Calculated properties

Crystal  Space group  System  Method  Remark  net magnetization [Bohr magnetons per atom]  measured
trigonal CoPaI6  P-31m, No. 162  -  r2SCAN+U+rVV10  -  0.00  -
delafossite CuFeO2  R-3m  -  SCAN  -  1.25  saturation moment per atom 1.25 μB (delafossite, rhombohedral, powder, in a saturating field, 8 K, pulsed-field magnetization)
Fe4ZnGa  C2/m  spins up-up-down  N12  -  0.54  -
tetragonal Cs3PtO4  I4/mmm, No. 139  -  r²SCAN  -  0.00  -
NbTe4  P4/mcc  -  r2SCAN+rVV10  -  0.00  -
hexagonal U2Fe3Al  P63/mmc, No. 194  -  optB86b-vdW  doubtful  0.24  -
Li2PbMnCl6  P-1  spins up-up-down  r²SCAN  -  0.17  -
rhombohedral Th5As4Te  R-3m, No. 166  -  r2SCAN+rVV10  -  0.00  -
monoclinic Sc3ZrIn  C2/m, No. 12  -  r²SCAN  -  0.19  -
trigonal Ce2O2Se  P-3m1, No. 164  -  r²SCAN  doubtful: the cell isn't fully relaxed  0.40  -
triclinic C14H26NiO6  P-1, No. 2  -  r2SCAN+rVV10  -  0.04  -
monoclinic V6Ru5Ir  P2/m, No. 10  -  r²SCAN  -  0.00  -
orthorhombic Mg2ZnTeS2  Cmc21, No. 36  -  r²SCAN  -  0.00  -
orthorhombic CdZnAs4  F222, No. 22  -  HSE  -  0.00  -
Rb2UF6  Immm  -  r2SCAN+U  -  0.22  -
C13H11CuN3O5S  P1  -  r2SCAN+rVV10  -  0.00  -